1. Cd1 Na1 O4 P1 [Pnma]: r2SCAN magnetic moment per atom 0.00 Bohr magnetons per atom
2. C13H13CuKN2O3S [P-1]: r2SCAN+rVV10 avg. Bader charge (S) 0.21 e
3. Ce2 Co3 Ge5 [Ibam]: r2SCAN resistivity–mean free path product along the worst axis 51.4 ×10⁻¹⁶ Ω m², degree of spin polarization of the current -63 %
4. Cu4 In1 Mn1 [F-43m]: PBEsol average DOS within approximately ±0.2 eV of the Fermi level 0.308 states/eV per atom, spin polarization near the Fermi level 42.54 %, largest on-site spin moment 3.950 μB; vs experiment: Cu4 In1 Mn1 (P63mc): ordered moment 4.5 μB (for Mn, at 22 K, by neutron diffraction)